compound	symmetry	system	measured	method	remark	result
Ba6Te2Se3S	C2/m, #12	holes	-	r2SCAN with spin–orbit coupling	-	highest power factor normalised by the relaxation time at room temperature with a Seebeck coefficient of magnitude no less than 100 microvolts per K 5.6 ×10¹⁰ W/(m K² s)
MnTiP2O8	P21/m, #11	-	-	r2SCAN+U	-	E_f -2.7 eV atom⁻¹
cubic YMg(110) on top of C15 PrMg2(110)	-	-	-	r2SCAN+rVV10	-	work of separation W_sep 1.78 J/m^2; minimum distance across the interface d_min 3.03 Å; contact potential difference 0.56 eV
amorphous Si89Al11 oxynitride with 66% N	-	-	-	r2SCAN meta-GGA	a learned potential made the glass	static relative permittivity 7.242
GaV3Nb2	R-3m, #166	-	-	r2SCAN meta-GGA	-	shortest V–V distance 2.45 Å; first-neighbor distance r(V–Ga) 2.59 Å; first-neighbor distance r(Nb–Ga) 2.88 Å
UBC	Cmcm	-	-	r2SCAN meta-GGA	-	E_f -0.5 eV atom⁻¹
thortveitite-type lutetium pyrosilicate	-	-	-	r2SCAN meta-GGA	-	E_f -3.5 eV atom⁻¹
GaCo2Ge2	P-3m1, #164	-	-	r2SCAN meta-GGA	-	E_f -0.1 eV atom⁻¹
bcc Mo(110) on top of tetragonal Cu2ZnGeSe4(001)	-	-	-	r2SCAN+rVV10	this method failed a lab check: work of separation	work of separation W_sep 2.43 J/m^2
Pt4Co3Mo	I4/mmm, #139	-	-	LAK	-	net magnetization 0.9 Bohr magnetons per atom
Au5PtLi2	I4/mmm, #139	-	-	r2SCAN meta-GGA	-	ε_2 at 3 eV excluding the intraband (Drude) term 9.6; ε_2 at 5 eV excluding the intraband (Drude) term 5.0
C21H14N2OS	P-1, #2	-	-	r2SCAN+rVV10	-	S NQCC (absolute value) 28.0 MHz; highest pure quadrupole resonance frequency of sulfur 14.5 MHz
CrMo3Hf2	R-3m, #166	-	-	r2SCAN meta-GGA	-	D(E_F) with spin-orbit interaction 0.57 per eV per atom
CdPdGd	P-62m, #189	-	-	r2SCAN meta-GGA	-	logarithmic volume derivative of the magnetic moment 0.08; hydrostatic bulk modulus 86.6 GPa
Sn7TiO16	Immm, #71	N_O, Wyckoff 8l, (x, y, z) = (0, 0.19, 0.12), allowed chemical potentials minimizing the defect's ΔH_f	-	r2SCAN with HSE06 band edges	further charges may be stable	defect formation energy ΔH_D,q (q = 0, E_F = E_V) 2.83 eV; defect formation energy ΔH_D,q (q = -1, E_F = E_V) 4.97 eV
La12Ni6Al	Im-3	-	-	r2SCAN meta-GGA	-	ε_2 at 3 eV excluding the intraband (Drude) term 12; ε_2 at 5 eV excluding the intraband (Drude) term 5.8
ZnPt2NiSc4	R-3m, #166	-	-	r2SCAN meta-GGA	-	shear elastic modulus 38.1 GPa; elastic modulus (E) 104 GPa; ν 0.36; mass density 8.31 g/cm³; hydrostatic bulk modulus 125 GPa; A^U 0.89
interfacial Li_i in Si0.5Ge0.5/Si(110)	-	2D concentration of 1.19×10¹⁴ atoms per cm²	-	HSE06 hybrid DFT	the alloy is an ordered stand-in	dopant segregation energy (interface minus Si bulk) -0.09 eV; bulk-to-interface segregation energy ΔE_seg (Si0.5Ge0.5 bulk reference) 0.01 eV; site energy inside Si0.5Ge0.5 with respect to that inside Si -0.10 eV
MgAg2MnO4	P2/m	-1.5% biaxial strain in the (001) plane	-	HSE06 hybrid DFT	-	computed band-gap energy 1.5 eV
Sr2BN2Cl	Pnma, #62	electrons	-	HSE06 with spin–orbit coupling	-	(PF/τ)_max (300 K) 2.7 ×10¹⁰ W/(m K² s); (PF/τ)_max (600 K) 7.5 ×10¹⁰ W/(m K² s); (PF/τ)_max (900 K) 14 ×10¹⁰ W/(m K² s)
C7H14N2O4	P-1, #2	V_H, 2i site at (-0.01, 0.18, 0.97), in equilibrium with the host's decomposition products	-	r2SCAN+rVV10 with HSE06 band edges	-	defect formation energy ΔH_D,q (q = +1, E_F = E_V) 1.41 eV; defect formation energy ΔH_D,q (q = 0, E_F = E_V) 2.66 eV; defect formation energy ΔH_D,q (q = -1, E_F = E_V) 5.07 eV
lanthanum(III) tungstate	C2/c, #15	at a temperature of 300 K	-	r2SCAN meta-GGA	-	force from third-order IFCs as % of that from second-order IFCs at classical thermal displacements 14; percent of heat-carrying phonon scattering due to four-phonon processes 10; percentage of lattice thermal conductivity from wave-like tunnelling 21
C8H8N18O8	P-1	-1% biaxial strain in the (001) plane	unstrained C8H8N18O8 (P-1): volume = 10.31 Å³/atom (85 K, diffraction)	SevenNet-0+D3(BJ) (machine-learned potential)	doubtful: it relaxed to a cell whose proportions differ from the given one's by over 8%	volume 11 Å³ per atom
TlAsBr3	C2/m, #12	-	-	r2SCAN+rVV10	-	V_zz(Tl) -9.27 ×10²¹ V/m²; Tl-site field-gradient asymmetry parameter 1; V_zz(As) -28.0 ×10²¹ V/m²; As-site field-gradient asymmetry parameter 0.38; As NQCC (absolute value) 211 MHz; highest pure quadrupole resonance frequency of arsenic 108 MHz